Simulation summary

| compound | symmetry | case | expt. | theory | remark | result |
|---|---|---|---|---|---|---|
| AgMg2AlS4 (silver magnesium aluminum sulfide) | I-42m, #121 | - | - | r2SCAN+rVV10 | - | formation energy -1.27 eV per atom |
| Ba2TeSe4 | P2_1/m, #11 | - | - | r2SCAN+rVV10 | - | electrons per atom (filled shells, Ba 5p) 6.0; band centre from the valence band top (filled shells, Ba 5p) -12.57 eV; electrons per atom (filled shells, Te 5s) 1.8; band centre from the valence band top (filled shells, Te 5s) -12.07 eV; electrons per atom (filled shells, Te 5p) 3.5; electrons per atom (filled shells, Se 4p) 4.9 |
| SnS2 (tin sulfide) | - | two-dimensional crystal | - | DFT-r2SCAN | - | lowest optical phonon at the zone centre (negative if imaginary) 198.6 cm⁻¹ |
| Pt5SiAs | P4/mmm | - | - | DFT-r2SCAN | - | states at the Fermi level per eV per atom of its element (Pt 5d) 0.48; states at the Fermi level per eV per atom of its element (Si 3p) 0.051; states at the Fermi level per eV per atom of its element (As 4s) 0.12; states at the Fermi level per eV per atom of its element (As 4p) 0.66 |
| CuAgB2Se4 | I-4 | +1.5% biaxial strain in the (001) plane, other dimensions held | - | BEEF-vdW | - | energy relative to the unstrained cell 4.202 meV/atom; mean in-plane stress, positive in tension 2.338 GPa |
| CuScOSe | P4/nmm, #129 | - | - | DFT-HSE06 | - | calculated band gap 2.29 eV |
| Na2Te2O5 | C2/c, #15 | Na vacancy (V(Na)), site (0.17, 0.01, 0.71), multiplicity 8, Wyckoff letter f | - | r2SCAN with HSE06 band edges | further charges may be stable | unpaired electrons (charge 0) 1; unpaired electrons (charge -1) 0.00 |
| Y2ScInN4 | Pmmm | on the lattice of Y2ScGaN4 | - | DFT-r2SCAN | - | hole mass (harmonic mean over directions) 0.390 m_e |
| Sc2Pt4GaSn intermetallic | Amm2, #38 | - | - | DFT-r2SCAN | - | resistivity times mean free path along worst axis 38.7 ×10⁻¹⁶ Ω m² |
| Pr3GeO5(PO4) | P2_1/c, #14 | - | - | DFT-r2SCAN | - | formation energy -3.13 eV per atom |
| ScCo4Sn2Ge4 (scandium cobalt tin germanide) | I-42m, #121 | - | - | PET-OMat-S (machine-learned potential) | without LO-TO splitting | highest zone-center phonon frequency 313 cm⁻¹ |
| Ca6Sb2AsP | P21/c | - | - | r2SCAN+rVV10 shifted to the HSE06 gap | - | calculated onset above band gap 0.30 eV; onset of direct absorption at 10 per μm 2.35 eV; direct absorption at 589 nm 2.1 per μm; efficiency of an ideal solar cell 0.5 μm thick by direct absorption 19.3 % |
| Ba2InO (barium indium oxide) | Cmcm, #63 | - | - | rev-vdW-DF2 | - | net magnetic moment 0.00 μB per atom |
| Ho2Ti2O7 (holmium titanium oxide) | Fd-3m, #227 | - | bulk modulus 213 GPa (high-pressure X-ray diffraction) | DFT-r2SCAN | - | highest mode slope 4.7 cm-1/GPa; highest mode Gruneisen parameter 1.24; least Gruneisen parameter of modes from 50 cm-1 -0.02; bulk modulus 210 GPa |
| alpha-RbN3 | I4/mcm | - | density 2.788 g/cm³ (293 K) | DFT-r2SCAN | - | energy above hull 0.0 meV/atom; cohesive energy 3.96 eV/atom; density 2.84 g/cm³ |
| Cs2OsBrCl5 | I4mm, #107 | - | - | r2SCAN+rVV10 | - | net magnetic moment 0.00 μB per atom |
| Li4FeNbO6 (lithium iron niobium oxide) | C2, #5 | - | - | r2SCAN+U | - | mean Bader charge (Li) 0.90 e; mean Bader charge (Fe) 1.88 e; mean Bader charge (Nb) 2.82 e; mean Bader charge (O) -1.39 e |
| Sr2CoZnO2Se2 | P3m1 | -1% uniaxial strain along [11-20] | - | BLYP | not the ground state | largest spin moment on one atom 2.430 μB |
| InGaTiF6 (indium gallium titanium fluoride) | C2, #5 | - | - | r2SCAN+U+rVV10 | - | energy above hull 172 meV/atom; density 3.66 g/cm³ |
| TiZrVTe6 | Cm | +1.6% biaxial strain in the (001) plane | - | MS-PBEl | - | density of states within about 0.2 eV of the Fermi level 0.299 states/eV per atom; spin polarisation near the Fermi level 27.34 %; largest spin moment on one atom 1.754 μB |
| C4Cl3CoO4Pb | R3, #146 | - | - | HSE06+BSE | - | energy of the lowest bright exciton 2.448 eV |
| Rb2MoO4 (rubidium molybdenum oxide) | C2/m, #12 | - | - | DFT-r2SCAN | - | strongest infrared line 832 cm-1; strongest infrared line's intensity 755 km/mol; total infrared intensity 2584 km/mol; highest polar longitudinal frequency 907 cm-1 |
| Pd3PtB2 | Pm | - | - | DFT-r2SCAN | - | elastic constant (C11) 230 GPa; elastic constant (C12) 153 GPa; elastic constant (C13) 204 GPa; elastic constant (C22) 273 GPa; elastic constant (C23) 150 GPa; elastic constant (C33) 242 GPa |
| Be2Hf intermetallic | P6/mmm, #191 | - | - | GW (G0W0@PBEsol) | - | calculated band gap 0.00 eV |